Calculated properties

Q: What does r²SCAN+rVV10 give for C$_{20}$H$_{18}$ (P-1)?
A: The volume is 8.8 Å^3/atom.
When it is measured, the volume is 9.54 Å³/atom (292 K, diffraction).

Task: estimate the r²SCAN+U result for CsTlUCl$_6$ (P-31c).
Answer: Cl-site V$_{zz}$ 4.63 ×10²¹ V/m², EFG asymmetry parameter η at the Cl site 0.45, size of the Cl NMR quadrupolar coupling C$_Q$ 9.15 MHz and highest pure quadrupole resonance frequency of chlorine 4.73 MHz

Q: What does r2SCAN meta-GGA give for CuHg$_2$GaTeS$_3$ (Cm)?
A: The highest phonon frequency at q = 0 for the cell used in the calculation is 318.6 1/cm and the excess enthalpy over a mechanical mixture of I-42m CuHg$_2$GaTe$_4$ and I-42m CuHg$_2$GaS$_4$ is 24.56 meV atom⁻¹.

Task: estimate the r²SCAN+rVV10 and r²SCAN result for Al$_2$Se$_2$S (Imm2).
Answer: dimensionless Fröhlich coupling strength for electrons 0.756, binding energy of the electron polaron 33 meV, electron-polaron mass m$_{pol}$ 0.44 m₀, hole–LO-phonon Fröhlich coupling α$_h$ 1.45, E$_b$ (hole polaron) 66 meV and polaronic hole mass 1.8 m₀

Q: What does r²SCAN+rVV10 give for CsRb$_2$Cd$_2$Cl$_7$ (I4/mmm)?
A: The volume is 29.8 Å^3/atom.

Q: What does r²SCAN+rVV10 give for C13H20Br2N4Ni (P-1)?
A: The formation energy is -0.14 eV per atom.

Q: What does r2SCAN meta-GGA give for LaPaO$_4$ (Pbcm)?
A: The magnetic moment is 0.00 μ_B/atom.

Q: What does r²SCAN+D3(BJ) give for Sb$_6$SeS$_5$ (P1) (at 0.5 GPa)?
A: The calculated band-gap energy is 0.00 eV.

Task: estimate the r²SCAN+rVV10 shifted to the HSE06 gap result for PuTeBr (Cmcm).
Answer: refractive index at 589 nm for light polarized along a 2.62, n (E ∥ b, λ = 589 nm) 2.28 and index of refraction for c-polarized light (589 nm) 2.70

Q: What does HSE06+D3 give for Ba$_3$MgCd$_5$As$_6$ (I-4m2)?
A: The formation energy is -0.80 eV per atom.

Q: What does r2SCAN meta-GGA give for EuO2 (C2/m)?
A: The separation of the two highest valence bands in the VBM spin channel is 0.01 eV.

Task: estimate the r2SCAN meta-GGA result for Sc$_4$In$_2$O (I4/mmm).
Answer: plasmonic quality factor −ε$_1$/ε$_2$ at 633 nm 0.11, total solar absorptance of an opaque surface 47 %, light transmittance τ$_v$ of a 10 nm layer 34 %, hyperbolic bandwidth 0.00 eV and mean imaginary dielectric constant ε₂ due to interband transitions at wavelengths of 800 to 2500 nm 32

Task: estimate the r²SCANh result for Mg$_2$Si$_2$As$_3$P (C2).
Answer: electronic dielectric constant 8.04, lowest zone-center optical phonon frequency 95 1/cm and maximum zone-center phonon frequency with LO-TO splitting 485 1/cm

Q: What does r2SCAN meta-GGA give for Zr$_5$C$_3$As$_2$ (R-3m)?
A: The reflectance (λ = 450 nm) is 45 %, the reflectance (λ = 550 nm) is 46 %, the reflectance (λ = 633 nm) is 46 % and the reflectance (λ = 650 nm) is 45 %.

Task: estimate the r2SCAN meta-GGA result for Th$_3$Ni$_3$Sn$_4$ (I-43d).
Answer: real relative permittivity (n² − k²) at 633 nm 10 and imaginary part of the relative permittivity at 633 nm 19

Q: What does HSE06 hybrid DFT give for YNiO$_3$ (R-3c)?
A: The size of the largest magnetic moment inside any nickel atomic sphere is 1.15 μB.
In the lab, YNiO3 (monoclinic distorted perovskite, insulating state, P21/c) shows an ordered moment of 0.7 μB (powder, for Ni).